| compound | space group | case | functional | remark | result | expt. |
|---|---|---|---|---|---|---|
| ordered Ba1.5Ca0.5PbO4 | P-3m1, No. 164 | - | HSE06 | - | calculated minimum direct energy gap 3.398 eV | - |
| amorphous carbon (ρ = 3.4 g/cm³) | - | - | r2SCAN+rVV10 | a learned potential made the glass; the glass is under strong stress | harmonic heat capacity at 100 K 0.0329 J g⁻¹ K⁻¹; harmonic heat capacity at 150 K 0.113 J g⁻¹ K⁻¹; harmonic heat capacity at 200 K 0.241 J g⁻¹ K⁻¹; harmonic heat capacity at 250 K 0.401 J g⁻¹ K⁻¹; harmonic heat capacity at 300 K 0.572 J g⁻¹ K⁻¹; harmonic heat capacity at 400 K 0.898 J g⁻¹ K⁻¹ | - |
| L12 Fe3Pt | Pm-3m, No. 221 | - | revPBE | - | local spin moment on Fe 2.82 Bohr magnetons; local spin moment on Pt 0.40 Bohr magnetons | ordered moment = 2.7 μB (for Fe), ordered moment = 0.5 μB (ordered fcc, for Pt) |
| zinc-blende aluminum arsenide | F-43m, No. 216 | defect pair of a missing aluminum atom and carbon substituting for arsenic | HSE06 | C_As–v_Al(0) can rearrange into a lower defect; C_As–v_Al can rearrange into a lower defect; v_Al(+1) can rearrange into a lower defect; v_Al can rearrange into a lower defect | binding energy E_b for C_As′ + v_Al^{•} -> (C_As–v_Al)^{×} (energy cost of separating the pair) 0.03 eV | - |
| La2OSe2 | P2_1/c, No. 14 | - | r2SCAN | - | stiffness coefficient c46 -2.3 GPa | - |
| wurtzite gallium nitride | - | diffusion of gallium-site germanium via gallium vacancies, doubly negative | HSE06 | this method missed its lab check | migration barrier in the (0 0 1) plane 2.71 eV | - |
| CdSe (11-20) [P6_3mc] on a HgF2 (111) [Fm-3m] substrate | - | - | r2SCAN+rVV10 | - | work of separation W_sep 0.92 J/m²; d_min (film–substrate) 2.24 Å | - |
| Y6PtAg5 | Cmmm, No. 65 | - | r2SCAN | - | calculated fundamental gap including spin–orbit effects 0.00 eV | - |
| hafnia | Pca2_1, No. 29 | defect pair of fluorine substituting for oxygen and aluminum substituting for hafnium | r2SCAN | the host may rearrange around Al_Hf–F_O(+2) | ε(2+/+) − E_v -0.23 eV | - |
| RbOsHBr6 | P1, No. 1 | - | r2SCAN+rVV10 | - | energy above the convex hull 55 meV/atom; E_coh 2.90 eV/atom; D_calc 4.61 g/cm^3; SOC-corrected formation energy -0.612 eV/atom | - |
| LaNi2P2 | I4/mmm, No. 139 | neutral missing nickel atom, μ_Ni at the Ni-rich limit | r2SCAN | - | unrelaxed formation energy E_f 1.16 eV; change in total magnetic moment 0.0 Bohr magnetons | - |
| CaLa2ZrO6 | R3 | on the lattice of SrLa2ZrO6 | DD-RSH-CAM | - | calculated bandgap energy 7.1 eV | - |